{"formula": "LaSeCl (Pnma, Z = 4)", "source": "experimental", "cell volume [Å³]": 300}
{"formula": "NH3 (P213, Z = 4)", "source": "experimental", "cell volume [Å³]": 136}
{"formula": "ScGaPd2 (Fm-3m, 16 atoms per cell, quoted from Dwight and Kimball)", "source": "experimental", "cell volume [Å³]": 256}
{"formula": "KCdN3O6 (R3, hexagonal axes, 33 atoms per cell, diffraction)", "source": "experimental", "cell volume [Å³]": 455}
{"formula": "Mn2O3 (Pbca, 80 atoms per cell, diffraction)", "source": "experimental", "cell volume [Å³]": 834}
{"formula": "FeS2 (pyrite, Pa-3, 12 atoms per cell)", "source": "experimental", "cell volume [Å³]": 160}
{"formula": "Ce3Co4Sn13 (Pm-3n, 40 atoms per cell, diffraction)", "source": "experimental", "cell volume [Å³]": 885}
{"formula": "NaBiO3 (R-3, hexagonal axes, 30 atoms per cell, neutron powder diffraction)", "source": "experimental", "cell volume [Å³]": 429}
{"formula": "LuAsO4 (zircon, I41/amd, 24 atoms per cell)", "source": "experimental", "cell volume [Å³]": 301}
{"formula": "Np2O2S (hexagonal, P-3m1, Z = 1)", "source": "experimental", "cell volume [Å³]": 92}
{"formula": "UNCl (P4/nmm, 6 atoms per cell, diffraction)", "source": "experimental", "cell volume [Å³]": 108}
{"formula": "Cs2RhF6 (trigonal, P-3m1, Z = 1)", "source": "experimental", "cell volume [Å³]": 166}
{"formula": "CuAl2 (θ, I4/mcm, 12 atoms per cell)", "source": "experimental", "cell volume [Å³]": 179}
{"formula": "Ge5F12 (P21/c, 34 atoms per cell, diffraction)", "source": "experimental", "cell volume [Å³]": 514}
{"formula": "Co3S4 (linnaeite, spinel, Fd-3m, 56 atoms per cell)", "source": "experimental", "cell volume [Å³]": 846}
{"formula": "Cs2LiCrC6N6 (P21/c, Z = 2, diffraction)", "source": "experimental", "cell volume [Å³]": 622}
{"formula": "Li2SiO3 (Cmc21, 24 atoms per cell, 298 K, diffraction)", "source": "experimental", "cell volume [Å³]": 236}
{"formula": "BPPbO5 (P3121, 24 atoms per cell, diffraction)", "source": "experimental", "cell volume [Å³]": 277}
{"formula": "Ba2CoMoO6 (Fm-3m, Z = 4, 295 K, powder X-ray diffraction)", "source": "experimental", "cell volume [Å³]": 529}
{"formula": "TlIn3S5 (C2/m, 36 atoms per cell, diffraction)", "source": "experimental", "cell volume [Å³]": 848}
{"formula": "LuCo2 (Fd-3m, 24 atoms per cell, diffraction)", "source": "experimental", "cell volume [Å³]": 361}
{"formula": "NbO2 (C4 (rutile type), P42/mnm, 6 atoms per cell)", "source": "experimental", "cell volume [Å³]": 69}
{"formula": "Ca3In2Ge3O12 (garnet, Ia-3d, Z = 8)", "source": "experimental", "cell volume [Å³]": 2010}
{"formula": "AgInP2Se6 (P-31c, Z = 2, powder, X-ray diffraction)", "source": "experimental", "cell volume [Å³]": 485}
{"formula": "YbAg2 (Imma, Z = 4, diffraction)", "source": "experimental", "cell volume [Å³]": 275}
{"formula": "UB2C (Pmma, Z = 2, powder diffraction)", "source": "experimental", "cell volume [Å³]": 87}
{"formula": "Sn2Pd (I41/acd, 48 atoms per cell, diffraction)", "source": "experimental", "cell volume [Å³]": 1030}
{"formula": "Ce2RuZn4 (tetragonal Ce2RuZn4 type, P4/nmm, Z = 2, Guinier powder X-ray diffraction)", "source": "experimental", "cell volume [Å³]": 269}
{"formula": "SrPd5 (P6/mmm, 6 atoms per cell, quoted from Pearson's handbooks)", "source": "experimental", "cell volume [Å³]": 112}
{"formula": "Zn3BPO7 (P-6, 72 atoms per cell, 294 K, diffraction)", "source": "experimental", "cell volume [Å³]": 810}
{"formula": "Rb2CoBr4 (Pnma, Z = 4, 200 K, diffraction)", "source": "experimental", "cell volume [Å³]": 982}
{"formula": "Pr(P3O9)(H2O)3 (P-6, Z = 1)", "source": "experimental", "cell volume [Å³]": 240}